* MgTiS2 in R-3m: r2SCAN meta-GGA density 3.33 g/cm³, cohesive energy 4.59 eV/atom
* BaCdHf2Se6 in P-31m: r²SCAN+rVV10 net moment 0.00 μB/atom
* ThNi₃Zn₂ in P6/mmm: r2SCAN meta-GGA density 9.97 g/cm³, cohesive energy 4.15 eV/atom, states at Fermi level 0.55 per eV per atom
* ScSbO4 in P21/c: DFT (PBE) net moment 0.00 μB/atom
* rutile-type IrO₂, (100) facet, 9.1 Å thick layer: DFT-LDA surface energy 2.74 J/m2
* GaPO₄ in I-4: r²SCAN+rVV10 static permittivity 4.5; vs measured: GaPO4 (P3121): static permittivity 6.2 (single crystal, in the basal plane, 293 K, dielectric measurement at 50 kHz)
* Si3As2O9 in I-43m: r²SCAN+rVV10 density 3.52 g/cm³, cohesive energy 5.72 eV/atom
* ZrNiP in Pnma: r2SCAN meta-GGA energy of formation -1.19 eV/atom
* L12 Ni₃Ge in Pm-3m, +2.4% strain along the [111] axis, no transverse cell relaxation: DFT-LDA mean Fermi velocity 1.616 10⁵ m/s
* AlB2-type TaB₂ in P6/mmm: r2SCAN meta-GGA resistivity from phonons at 300 K (in the basal plane) 11.69 μΩ cm, resistivity from phonons at 300 K (along c) 11.72 μΩ cm, electron-phonon coupling constant λ 1.116, electrons' mean free path at 300 K 5.579 nm; vs measured: resistivity 37 μΩ cm (hexagonal), resistivity 37.4 μΩ cm (293 K)
* Cs₂V₂F₁₁ in I4/mmm: r²SCAN+U energy of formation -3.02 eV/atom
* GaCrO₃ in R3c: r²SCAN+rVV10 volume 9.6 Å³/atom
* LiRhBe₄ in F-43m: DFT (PBE) shear modulus 55 GPa, Young's modulus 144 GPa
* MgMnS2 in Pnnm: r²SCAN+rVV10 largest altermagnetic splitting 0.44 eV, mean altermagnetic splitting 0.106 eV, lead of the best altermagnetic order over the best other 33.7 meV per magnetic atom
* AlBNP in P3m1: DFT (PBE) (remark: doubtful) mean electron mass 0.27 m_e
* InSe with 10% GaSe, doped with 10^17.6 cm⁻³ Cd, grown at 650 °C with anion share 0.9: r²SCAN (remark: in holes, at the solubility limit) log10 of the doping limit per cm³ 17.59
* cubic Na₂S, under an applied pressure of 2 GPa: DFT (PBE) mean electron mass 0.29 m_e
* Fe₃O₄ in I4₁/amd, pH: 7: a Pourbaix diagram (r²SCAN+U, with tabulated energies of ions and oxides) driving force to decompose in water at pH 7 and 1.23 V 0.16 eV per atom, share of its atoms other than O and H that dissolve or leave as gas at pH 7 and 1.23 V 0.0 %, volume of the solids with oxygen that it turns into at pH 7 and 1.23 V, over its own 1.0
* B2 YZn: r2SCAN meta-GGA density of states within about 0.2 eV of the Fermi level 0.919 states/eV per atom, mean Fermi velocity 3.780 10⁵ m/s, Drude plasma energy (mean over directions) 4.528 eV, resistivity times mean free path, ρλ (mean over directions) 11.05 10⁻¹⁶ Ω m²
* TlZnMoO₄(OH) in Pnma, non-spin-polarized: r²SCAN+rVV10 volume 13.3 Å³/atom
* Nb3MoS8 in Pmm2, -1% uniaxial strain along [001]: rev-vdW-DF2 longest distance from Nb to its first shell of neighbours 2.473 Å, mean transverse strain 0.234 %
* zinc-blende CdSe in F-43m: PET-OMat-S (machine-learned potential) mean lattice thermal conductivity at 300 K 10.37 W/(m K), mean lattice thermal conductivity at 300 K with a single isotope of each element 10.68 W/(m K); vs measured: CdSe (P63mc): thermal conductivity 9 W/(m K) (300 K, approximate)
* YBiO₂Cl₂ in P4mm: r2SCAN meta-GGA density 6.24 g/cm³, energy above competing phases 14 meV/atom, cohesive energy 4.87 eV/atom
* CoFe in P2₁/m, (010) facet, 8.0 Å thick layer: DFT (PBE) mean distance to the nearest neighbour 2.398 Å, distance between the film's outermost nuclei 6.020 Å, shortest distance between two atoms 2.373 Å